Computed values

| compound | symmetry | functional | remark | ΔH$_{f}$ [eV per atom] | experiment |
|---|---|---|---|---|---|
| MgB$_{2}$GeO$_{6}$ | R$\bar{3}$, #148 | MACE-MPA-0 (machine-learned potential) | - | -2.44 | - |
| Ta2Re2S6TeSe | Cm | PET-OMAD-S (machine-learned potential) | - | -0.71 | - |
| Pb$_{4}$Mg$_{3}$S$_{3}$Se$_{4}$ | R3m, #160 | r2SCAN | doubtful: it includes the strain energy of another functional's geometry | -0.99 | - |
| alpha-Zn$_{3}$P$_{2}$ | - | r2SCAN | - | -0.28 | formation enthalpy = -173 kJ/mol (from black phosphorus, at 298 K, from electromotive forces of galvanic cells) |
| PdCoFeV | Pmmm, #47 | PET-OMat-S (machine-learned potential) | - | -0.12 | - |
| Sn$_{2}$KI$_{8}$ | C2/m, #12 | r2SCAN+rVV10 | - | -0.56 | - |
| BaSr3Mg2P4 | Cm | MACE-MPA-0 (machine-learned potential) | - | -0.99 | - |
| RbNa2TlBr6 | R3 | r2SCAN+rVV10 | - | -1.32 | - |
| BiIn$_{2}$Sr | P4/mmm, #123 | r2SCAN+rVV10 | - | -0.49 | - |
| Ru$_{3}$Ti$_{4}$ | R$\bar{3}$, #148 | r2SCAN | - | -0.70 | - |
| MgCu$_{2}$O$_{4}$ | R3m, #160 | r2SCAN | - | -1.22 | - |
| Al$_{2}$Pd$_{2}$ZrMg | P$\bar{3}$m1, #164 | r2SCAN | - | -0.67 | - |